[GLLB-SC] HfSiC2 (R3m): harmonic mean of the directional hole effective masses = 1.224 m₀
[a symmetry test for piezoelectricity] Cs2SnS3 (Cmcm): absolute c-axis piezoelectric strain coefficient d33 = 0.0 pC/N, highest piezoelectric coupling k² for thickness-longitudinal vibration = 0.0 %, maximum longitudinal piezoelectric coefficient d33 = 0.0 pC/N, maximum longitudinal piezoelectric constant e33 = 0.00 C/m², highest e31,f of a substrate-clamped film = 0.00 C/m², maximum piezoelectric voltage constant g33 = 0 mV m/N
[DFT (r2SCAN)] Cu2HfGeS4 (Cm): density = 5.71 g/cc, formation energy ΔEcp relative to the most competing phases = 77 meV per atom
[DFT (LDA)] B2PSb (P-4m2), at 8 gigapascals: harmonic mean of the directional hole effective masses = 0.244 m₀
[DFT (r2SCAN)] Re2ZnAl2Si (P4mm): cell volume per atom = 13.9 Å³ per atom
[r2SCAN+D4] ZrNb2I6 (P-1): density = 5.57 g/cc
[DFT-PBEsol] fcc platinum: N(E) within ~0.2 eV of EF = 1.764 states/eV per atom, Fermi-surface average of vF = 4.378 10⁵ m/s, isotropic shear modulus μ (Hill approximation) = 64.84 GPa, E_Hill = 180.9 GPa, elastic modulus C11 = 358.3 GPa, elastic modulus C12 = 253.6 GPa; vs lab value: shear modulus = 61 GPa (fcc), Young's modulus = 171 GPa (fcc, 293 K, static), C11 = 346.7 GPa (fcc, 298 K), C12 = 250.7 GPa (fcc, 298 K)
[DFT (r2SCAN)] Mn5P2Se2 (Pccm): density = 4.30 g/cc, cohesive energy (E_coh) = 3.81 eV per atom
[HSEsol] zinc-blende beryllium selenide (F-43m): computed min. direct gap = 5.458 eV; vs lab value: smallest direct gap = 5.5 eV (zincblende, direct gap at zone centre)
[DFT (r2SCAN)] TiMo (Pm-3m): cell volume per atom = 15.7 Å³ per atom
[EAM (force field)] Al2Cu (P-3m1) (remark: doubtful: it relaxed to a cell whose proportions differ from the given one's by over 8%): cell volume per atom = 15.2 Å³ per atom; vs lab value: Al2Cu (I4/mcm): volume = 14.96 Å³/atom (diffraction)
[hybrid DFT (HSE06)] wurtzite BP (P63mc), -2.4% biaxial strain in the (11-20) plane: computed electronic band gap = 1.20 eV; vs lab value: unstrained BP (sphalerite): band gap = 2.1 eV (298 K, approximate)
[DFT-PBEsol] MgTlBiH (P4/nmm): cell volume per atom = 20.8 Å³ per atom
[DFT (r2SCAN)] Y3Ge4 (Cmcm): root-mean-square Fermi speed ⟨v_F²⟩^(1/2) = 5.38 10⁵ m/s
[DD-RSH-CAM with spin-orbit coupling] K2NaInP2 (Ibam): computed DD-RSH-CAM minimum direct gap minus fundamental gap = 0.00 eV
[r2SCAN+rVV10] CsTl7(TeO3)4 (P1): ΔEf = -1.09 eV per atom
[DFT (LDA)] In4TeSe2S (Fmm2), under biaxial strain of -3% in the (001) plane: energy relative to the unstrained structure = 11.94 meV per atom, mean in-plane stress (negative in compression) = -2.550 GPa
[HSE06+D3] TlTbP2Se6 (P2_1): density = 6.05 g/cc, formation energy ΔEcp relative to the most competing phases = -52 meV per atom
[hybrid DFT (HSE06)] rutile SnO2 (P42/mnm), started as rutile: computed min. direct gap = 2.728 eV; vs lab value: band gap = 3.8 eV (rutile, powder, UV-vis-NIR diffuse reflectance)
[DFT (r2SCAN)] Ra3Au (Immm): ΔEf = -0.40 eV per atom
[DFT (r2SCAN)] Th4NbMoC4 (Cm): cell volume per atom = 19.0 Å³ per atom
[r2SCAN+rVV10] lithium lead iodide (P3m1): cell volume per atom = 38.6 Å³ per atom
[r2SCAN+rVV10] TlIrO3 (P63/mmc): total magnetic moment per atom = 0.00 μB/atom
[hybrid DFT (HSE06)] Ba2ZnF6 (I4/m): cell volume per atom = 16.2 Å³ per atom